Simulation summary

* Au: r2SCAN meta-GGA λ 0.21, superconducting critical temperature T_c 0.00 K, anisotropic superconducting transition temperature 0.00 K, phonon-enhanced Sommerfeld coefficient 0.77 mJ/(K² mol of formula units), N_↑(E_F) + N_↓(E_F) 0.27 per eV per atom, unscreened plasma frequency 9.1 eV [expt.: electron–phonon coupling constant = 0.13 (femtosecond pump-probe reflectivity), Sommerfeld coefficient = 0.74 mJ/(mol K²) (low-temperature calorimetry), plasma energy = 9 eV (approximate, Drude plasma energy)]
* hexagonal TiB2: r2SCAN meta-GGA λ 0.12, relative contribution of the three lowest phonon branches to λ 54 %, superconducting critical temperature T_c 0.00 K, anisotropic superconducting transition temperature 0.00 K, phonon-enhanced Sommerfeld coefficient 1.1 mJ/(K² mol of formula units), N_↑(E_F) + N_↓(E_F) 0.13 per eV per atom [expt.: Sommerfeld coefficient = 1.401 mJ/(mol K²)]
* Y5Si3 (P63/mcm): r2SCAN meta-GGA λ 0.30, relative contribution of the three lowest phonon branches to λ 26 %, superconducting critical temperature T_c 0.00 K, anisotropic superconducting transition temperature 0.00 K, phonon-enhanced Sommerfeld coefficient 13 mJ/(K² mol of formula units), N_↑(E_F) + N_↓(E_F) 0.52 per eV per atom [expt.: Sommerfeld coefficient = 22.16 mJ/(mol K²) (low-temperature specific heat)]
* H-phase Ti2AlN: r2SCAN meta-GGA λ 0.28, relative contribution of the three lowest phonon branches to λ 14 %, superconducting critical temperature T_c 0.00 K, anisotropic superconducting transition temperature 0.00 K, phonon-enhanced Sommerfeld coefficient 5.5 mJ/(K² mol of formula units), N_↑(E_F) + N_↓(E_F) 0.46 per eV per atom [expt.: Sommerfeld coefficient = 5.92 mJ/(mol K²) (MAX phase, low-temperature heat capacity)]
* Ni3Sn (P63/mmc): r2SCAN meta-GGA λ 0.16, relative contribution of the three lowest phonon branches to λ 19 %, superconducting critical temperature T_c 0.00 K, anisotropic superconducting transition temperature 0.00 K, phonon-enhanced Sommerfeld coefficient 5.8 mJ/(K² mol of formula units), N_↑(E_F) + N_↓(E_F) 0.53 per eV per atom [expt.: Sommerfeld coefficient = 9 mJ/(mol K²) (from the heat capacity, on a polycrystal)]
* BaPtP (P213): r2SCAN meta-GGA λ 0.32, relative contribution of the three lowest phonon branches to λ 9 %, superconducting critical temperature T_c 0.00 K, anisotropic superconducting transition temperature 0.00 K, phonon-enhanced Sommerfeld coefficient 2.6 mJ/(K² mol of formula units), N_↑(E_F) + N_↓(E_F) 0.28 per eV per atom [expt.: Sommerfeld coefficient = 2.7 mJ/(mol K²) (from 2.0 to 3.2 K, from the heat capacity, on a polycrystal)]
* Ag: r2SCAN meta-GGA λ 0.14, superconducting critical temperature T_c 0.00 K, anisotropic superconducting transition temperature 0.00 K, phonon-enhanced Sommerfeld coefficient 0.69 mJ/(K² mol of formula units), N_↑(E_F) + N_↓(E_F) 0.26 per eV per atom, unscreened plasma frequency 9.3 eV [expt.: electron–phonon coupling constant = 0.1 (point-contact (transport-like) lambda, free-electron model, point-contact spectroscopy), Sommerfeld coefficient = 0.65 mJ/(mol K²) (data above 1 K, low-temperature calorimetry), plasma energy = 9.2 eV (Drude fit with constant interband permittivity)]
* pyrite-type PtBi2 (Pa-3): r2SCAN meta-GGA λ 0.23, relative contribution of the three lowest phonon branches to λ 19 %, superconducting critical temperature T_c 0.00 K, anisotropic superconducting transition temperature 0.00 K, phonon-enhanced Sommerfeld coefficient 2.4 mJ/(K² mol of formula units), N_↑(E_F) + N_↓(E_F) 0.28 per eV per atom [expt.: superconducting temperature = 0.15 K (β), Sommerfeld coefficient = 2.001 mJ/(mol K²) (by relaxation calorimetry, on a single crystal)]
* B20 NiSi (P213): r2SCAN meta-GGA λ 0.24, relative contribution of the three lowest phonon branches to λ 34 %, superconducting critical temperature T_c 0.00 K, anisotropic superconducting transition temperature 0.00 K, phonon-enhanced Sommerfeld coefficient 1.6 mJ/(K² mol of formula units), N_↑(E_F) + N_↓(E_F) 0.27 per eV per atom [expt.: NiSi (Pnma): Sommerfeld coefficient = 1.73 mJ/(mol K²)]
* NaZn13-type BaCu13: r2SCAN meta-GGA λ 0.19, relative contribution of the three lowest phonon branches to λ 9 %, superconducting critical temperature T_c 0.00 K, anisotropic superconducting transition temperature 0.00 K, phonon-enhanced Sommerfeld coefficient 14 mJ/(K² mol of formula units), N_↑(E_F) + N_↓(E_F) 0.36 per eV per atom [expt.: Sommerfeld coefficient = 27 mJ/(mol K²) (from the low-temperature heat capacity, on a single crystal)]
* LaAgSb2 (P4/nmm): r2SCAN meta-GGA λ 0.38, relative contribution of the three lowest phonon branches to λ 18 %, superconducting critical temperature T_c 0.00 K, anisotropic superconducting transition temperature 1.8 K, phonon-enhanced Sommerfeld coefficient 2.5 mJ/(K² mol of formula units), N_↑(E_F) + N_↓(E_F) 0.19 per eV per atom [expt.: electron–phonon coupling constant = 0.34 (single crystal, by McMillan's formula, McMillan formula with onset Tc = 0.29 K), superconducting temperature = 0.27 K (within the charge-density-wave state, by relaxation calorimetry, on a single crystal), Sommerfeld coefficient = 1.948 mJ/(mol K²) (within the charge-density-wave state, above 1 K, by relaxation calorimetry, on a single crystal)]
* fluorite-type LuH2 (Fm-3m): r2SCAN meta-GGA λ 0.32, relative contribution of the three lowest phonon branches to λ 75 %, superconducting critical temperature T_c 0.00 K, anisotropic superconducting transition temperature 0.00 K, phonon-enhanced Sommerfeld coefficient 1.7 mJ/(K² mol of formula units), N_↑(E_F) + N_↓(E_F) 0.18 per eV per atom [expt.: Sommerfeld coefficient = 2.1 mJ/(mol K²) (with about 5% of lutetium metal in the powder, below 7 K, from the heat capacity, on cold-pressed powders)]
* alpha-Ce (Fm-3m): r2SCAN meta-GGA λ 0.25, superconducting critical temperature T_c 0.00 K, anisotropic superconducting transition temperature 0.00 K, phonon-enhanced Sommerfeld coefficient 4.5 mJ/(K² mol of formula units), N_↑(E_F) + N_↓(E_F) 1.53 per eV per atom, unscreened plasma frequency 4.6 eV [expt.: Ce (alpha, Fm-3m): Sommerfeld coefficient = 12.8 mJ/(mol K²) (low-temperature heat capacity)]
* NbAs (P-6m2): r2SCAN meta-GGA λ 0.08, relative contribution of the three lowest phonon branches to λ 59 %, superconducting critical temperature T_c 0.00 K, anisotropic superconducting transition temperature 0.00 K, phonon-enhanced Sommerfeld coefficient 0.93 mJ/(K² mol of formula units), N_↑(E_F) + N_↓(E_F) 0.18 per eV per atom [expt.: NbAs (I41md): Sommerfeld coefficient = 0.09 mJ/(mol K²) (below 7 K, by thermal relaxation calorimetry, on three single crystals together)]
* monoclinic NbTe2: PBEsol with spin–orbit coupling λ 0.35, relative contribution of the three lowest phonon branches to λ 38 %, superconducting critical temperature T_c 0.00 K, anisotropic superconducting transition temperature 0.17 K, phonon-enhanced Sommerfeld coefficient 3.4 mJ/(K² mol of formula units), N_↑(E_F) + N_↓(E_F) 0.36 per eV per atom [expt.: superconducting temperature = 0.5 K (roughly), Sommerfeld coefficient = 3 mJ/(mol K²)]
* AlB2-type HfB2 (P6/mmm): r2SCAN meta-GGA λ 0.14, relative contribution of the three lowest phonon branches to λ 51 %, superconducting critical temperature T_c 0.00 K, anisotropic superconducting transition temperature 0.00 K, phonon-enhanced Sommerfeld coefficient 0.68 mJ/(K² mol of formula units), N_↑(E_F) + N_↓(E_F) 0.08 per eV per atom [expt.: Sommerfeld coefficient = 0.999 mJ/(mol K²)]
* delafossite CoPdO2 (R-3m): r2SCAN meta-GGA λ 0.06, relative contribution of the three lowest phonon branches to λ 89 %, superconducting critical temperature T_c 0.00 K, anisotropic superconducting transition temperature 0.00 K, phonon-enhanced Sommerfeld coefficient 1.2 mJ/(K² mol of formula units), N_↑(E_F) + N_↓(E_F) 0.12 per eV per atom [expt.: Sommerfeld coefficient = 1.28 mJ/(mol K²)]